DFT results

Compound  Symmetry  System  observed  Theory  Remark  Net moment [μB/atom]
Ti5Fe4Ir  P4/mmm  -  -  r²SCAN  -  0.20
Hf3C2N  Immm, no. 71  -  -  GGA-PBEsol  -  0.00
Na3Cu(CO3)(PO4)  P2_1/m, no. 11  -  -  r²SCAN  -  0.00
WMoO4  P-1  -  -  r²SCAN  -  0.00
indium titanium iridium oxide InTiIrO5  Pnma, no. 62  -  -  r²SCAN+U  -  0.00
Nb4V2Si3C3  C2/c  -  -  r²SCAN  -  0.00
Ni2Cu intermetallic  C2/c, no. 15  (001) surface, 6.1 Å thick film  -  r²SCAN  -  0.46
barium vanadium fluoride BaVF6  R-3m, no. 166  -  -  r²SCAN  -  0.12
chalcopyrite cadmium tin diarsenide  I-42d, no. 122  -  -  r²SCAN  -  0.00
Co2VGa intermetallic  P4/mmm, no. 123  -  Co2VGa (Fm-3m): saturation moment per atom 0.5 μB (2 K, vibrating sample magnetometry)  r²SCAN  -  0.55
CoCl2 (cobaltous chloride)  I-43m, no. 217  -  -  r²SCAN+U+rVV10  -  0.00
bismuth chromium oxide BiCrO4  P2/c, no. 13  -  -  r²SCAN+U+rVV10  -  0.17
UBi2 (uranium dibismuthide)  P4/nmm, no. 129  (100) surface, 8.8 Å thick film  -  GGA-PBEsol  not the ground state  0.75
MnNi2 intermetallic  C2/m, no. 12  -  -  r²SCAN  -  0.96
lanthanum gallium germanide La6Ga2Ge  Immm, no. 71  -  -  r²SCAN  -  0.05
bismuth cobalt niobium oxide BiCoNbO5  Pbam, no. 55  -  -  r²SCAN+U  -  0.00